Computed values

triclinic NaAg2F6 (P1) by r²SCAN → volume 15.4 Å³/atom
tetragonal ordered Cd0.5Zn0.5O (P-4m2) by GGA-PBEsol → volume 13.9 Å³/atom
rock-salt NaF, at 6 GPa by LDA → volume 10.7 Å³/atom [experiment: NaF (Fm-3m) at ambient pressure: volume 12.49 Å³/atom (341 K, diffraction)]
monoclinic CuC4N3 (P21) by r2SCAN+D4 → volume 14.1 Å³/atom
Ag by WC → volume 16.9 Å³/atom [experiment: volume 17.06 Å³/atom (diffraction)]
cubic perovskite CsCdF3 (Pm-3m) by SevenNet-l3i5 (machine-learned potential) → volume 19.0 Å³/atom
Sm3SnC (Pm-3m) by r²SCAN → volume 25.3 Å³/atom
cubic LiI (Fm-3m) by GGA-PBE → volume 27.3 Å³/atom [experiment: volume 27.00 Å³/atom (diffraction)]